Formula & Symmetry & System & Method & Volume [Å³ per atom] & observed \\
\hline
Sr$_{3}$Mg$_{5}$Se$_{8}$ & R$\bar{3}$m, no. 166 & - & r2SCAN+rVV10 & 23.8 & - \\
TiTaCuC & R3m, no. 160 & - & TM & 13.3 & - \\
Fe & Fm$\bar{3}$m, no. 225 & at 5 GPa & PET-OMAD-S (machine-learned potential) & 9.7 & Fe (Fm-3m) at ambient pressure: volume 11.58 Å³/atom (diffraction) \\
MnSnF$_{6}$ & Fm$\bar{3}$m, no. 225 & - & r2SCAN+U & 16.9 & MnSnF6 (R-3): volume 14.93 Å³/atom (diffraction) \\
SrRhZn$_{11}$ & C2/m, no. 12 & - & r2SCAN & 15.9 & - \\
BaI$_{2}$F$_{8}$ & I$\bar{4}$, no. 82 & - & r2SCAN & 19.3 & - \\
ZnAlSbTe & R3m, no. 160 & - & PET-OMat-S (machine-learned potential) & 29.9 & - \\
SnS$_{2}$ & R$\bar{3}$m, no. 166 & - & r2SCAN+rVV10 & 25.7 & - \\